Calculated properties

formula	space group	system	theory	remark	result	measured
Sr3MgGa2	P4/mmm	-	r2SCAN	-	average Bader charge of Sr 1.22 e; average Bader charge of Mg -0.83 e; average Bader charge of Ga -1.42 e	-
HfSnS4	I-4	-	mBEEF	-	hole effective mass (harmonic mean over directions) 1.624 m_0	-
Zr2PN	P63/mmc	-	r2SCAN	-	EFG Vzz (Zr) -1.10 ×10²¹ V/m²; quadrupole asymmetry parameter for zirconium 0.00; magnitude of the Zr quadrupole coupling constant 4.67 MHz; highest Zr NQR frequency 1.40 MHz; EFG Vzz (P) -0.35 ×10²¹ V/m²; quadrupole asymmetry parameter for phosphorus 0.00	-
Zn0.8125Mg0.1875O/Zn0.625Mg0.375O, pseudomorphic on ZnO(10−10)	-	-	HSE06 + spin-orbit coupling	-	conduction band step from the first layer to the second layer 0.250 eV; calculated band gap Eg of the first layer 2.844 eV; calculated band gap Eg of the second layer 3.312 eV	-
Cs2TlAgBr6	Fm-3m	on the r2SCAN+rVV10 structure	HSE06 with spin-orbit coupling	-	calculated VBM–CBM gap 0.00 eV	band gap 0.95 eV
CsMnC3N3	Fm-3m	-2.25% uniaxial strain along [111]	PBEsol	-	lattice constant a 9.956 Å; D_calc 3.582 g/cm3; average distance from each atom to its closest neighbor 1.563 Å; min. N–1NN distance 1.186 Å; longest N–neighbour distance in the first coordination sphere 1.186 Å; mean transverse normal strain 1.002 %	-
argutite (germania)	-	-	PBEsol, with HSE06's band energies	-	acoustic-mode share of the resistance to electron transport, to the nearest 5 percent 5 %; momentum relaxation time τm of electrons 65 fs; electron mobility along the highest-mobility axis (full matrix elements) 510 cm²/(V s); absolute value of the Seebeck coefficient S at n = 10¹⁸ cm⁻³ (n-type, same model) 270 μV K⁻¹; DOS effective mass m*d of electrons with HSE06 band energies 0.27 m_0; μn in the basal plane of a hexagonal, trigonal or tetragonal structure 360 cm²/(V s)	-
Ni3FeSe4	P-43m	-	r²SCAN+U and HSE06	signs depend on the cell's orientation	piezoelectric modulus e21 0.01 C m⁻²; piezoelectric modulus e22 0.12 C m⁻²; piezoelectric modulus e23 -0.07 C m⁻²; piezoelectric modulus e24 0.01 C m⁻²; piezoelectric modulus e25 0.14 C m⁻²; piezoelectric modulus e26 -0.19 C m⁻²	-
KRbLa2O4	P-6m2	-	MACE-MPA-0 (machine-learned potential)	-	V/N 19.7 Å³/atom	-
SrAgBi	F-43m	(110) surface, 7.5 Å film	PBEsol	-	surface ionization potential (IP) 3.88 eV	-
Ba2MnZn2P2O2	I4/mmm	-	HSE06	-	mean density of states in a window of roughly ±0.2 eV centred on EF 0.039 states/eV per atom; degree of spin polarisation around EF 47.25 %; largest on-site spin moment 4.262 μ_B	-
Ca4P2Te	Fd-3m	-	r²SCAN+rVV10	-	EFG Vzz (Ca) -0.80 ×10²¹ V/m²; quadrupole asymmetry parameter for calcium 0.00; magnitude of the Ca quadrupole coupling constant 0.787 MHz; highest Ca NQR frequency 0.169 MHz; EFG Vzz (P) -1.32 ×10²¹ V/m²; quadrupole asymmetry parameter for phosphorus 0.00	-
Rb2UGeTe4	P2/m	-	r²SCAN+rVV10	-	barycentre of the filled part of the Ge 4s band referenced to the valence band edge Ev -6.91 eV; occupation n_4p per Ge atom 2.0; occupation n_5s per Te atom 1.7; barycentre of the filled part of the Te 5s band referenced to the valence band edge Ev -10.55 eV; occupation n_5p per Te atom 4.6; barycentre of the filled part of the Te 5p band referenced to the valence band edge Ev -2.03 eV	-
BaCaFeN2	C2/m	-	r2SCAN	-	D_calc 4.41 g/cm3; energy above the lowest-energy combination of other phases 35 meV per atom; cohesive energy 4.43 eV atom⁻¹	-
In2Ga2As3Sb	P3m1	-1.6% uniaxial strain along [1-100]	r2SCAN	-	lowest Γ-point phonon frequency excluding acoustic modes (imaginary reported as negative) 30.14 cm^-1	-
nickel pyrovanadate	C2/m	-	mBEEF	-	largest on-site spin moment 1.657 μ_B	-
tistarite (titanium(III) oxide)	-	-	r2SCAN	-	V/N 10.3 Å³/atom	volume 10.53 Å³/atom (diffraction)
Rb2PtI5	Cmmm	-	r²SCAN+rVV10	-	absorption cross section per particle volume (C_abs/V) for a small sphere immersed in water, 400 to 700 nm 10 μm²/μm³; absorption cross section per particle volume (C_abs/V) for a small sphere immersed in water, 700 to 1350 nm 17 μm²/μm³	-
C14H12O2	P-1	-	r²SCAN+rVV10	-	enthalpy of formation -0.14 eV atom⁻¹	-
Cs3Sr2F7	I4/mmm	-	r²SCAN shifted to the HSE06 gap	-	zero-frequency electronic refractive index 1.47; ion-clamped dielectric constant 2.17; RI at 589 nm 1.48; birefringence Δn at long wavelengths 0.003; birefringence Δn at 589 nm 0.004; Abbe's number 84	-
Nb4Mo8IrRh3	Cm	-	TM	-	mean density of states in a window of roughly ±0.4 eV centred on EF 1.088 states/eV per atom	-
C2/m HgCdO2(010) on P-1 In4Sn3O12(01-1)	-	-	r²SCAN+rVV10	-	work of separation W_sep 1.17 J/m²; shortest interatomic distance across the interface 2.11 Å; interfacial dipole energy -1.03 eV	-
Ti3SnO8	P2	-	r2SCAN	-	shear elastic modulus 106 GPa; elastic modulus (E) 266 GPa	-
MgAl2TeSe3	P1	-	r²SCAN and r²SCAN+rVV10	signs depend on the cell's orientation	lattice contribution to the linear electro-optic coefficient r41 -0.14 pm/V; lattice contribution to the linear electro-optic coefficient r52 -0.08 pm/V; lattice contribution to the linear electro-optic coefficient r63 0.15 pm/V; lattice contribution to the linear electro-optic coefficient r11 -0.27 pm/V; lattice contribution to the linear electro-optic coefficient r53 -0.17 pm/V; lattice contribution to the linear electro-optic coefficient r23 -0.04 pm/V	-
ordered inverse spinel zinc orthotitanate	-	Zn self-interstitial (Zn_i)	r²SCAN, against HSE06's band edges	-	ionisation energy of the defect's deepest level with respect to the closer band edge 0.68 eV	-
In2Zr6P3S6	R-3	-	r2SCAN	-	calculated VBM–CBM gap 0.00 eV	-
MgInS2	Fd-3m	-	r2SCAN	-	D_calc 4.19 g/cm3; energy above the lowest-energy combination of other phases 184 meV per atom; cohesive energy 3.51 eV atom⁻¹; DOS at EF 0.35 per eV per atom	-
ordered Sn0.5Ge0.5Te	R3m	temperature: 300	Boltzmann equation in r²SCAN+rVV10	-	BTE-calculated mean phonon thermal conductivity κph at room temperature using the r²SCAN functional 1.80 W/(m·K); worst-direction phonon thermal conductivity kph at room temperature (Boltzmann transport, r2SCAN) 1.45 W/(m·K); anisotropy factor κ_lat(max)/κ_lat(min) at room temperature from the BTE with the r2SCAN meta-GGA 1.36; r2SCAN BTE mode-averaged phonon linewidth normalized by frequency at room temperature 2.80 %; proportion of κL due to wave-like phonon tunnelling at room temperature (Boltzmann equation, r2SCAN) 7.00 %	-
CuAl	Pnma	-	r2SCAN	-	electron–phonon coupling constant λ 0.27; percentage of the electron-phonon coupling constant λ from the three lowest branches 35 %; superconducting critical temperature Tc 0.00 K; anisotropic Tc 0.00 K; phonon-enhanced Sommerfeld coefficient 1.2 mJ/(K² mol of formula units); density of states at the Fermi level for both spins 0.21 per eV per atom	-
V4WIr5	P4/mmm	-	r2SCAN	-	partial DOS of V 3d states at EF per eV and V atom 1.26; partial DOS of W 5d states at EF per eV and W atom 0.62; partial DOS of Ir 5d states at EF per eV and Ir atom 0.39	-
YbTi2Al20	Fd-3m	-	r2SCAN	-	reflectivity at 450 nm 69 %; reflectivity at 550 nm 70 %; reflectivity at 633 nm 71 %; reflectivity at 650 nm 71 %	-
(1 0 1) LiBaCaNbO5 surface	P4/nmm	-	r2SCAN	-	surface ionization potential (IP) 4.45 eV	-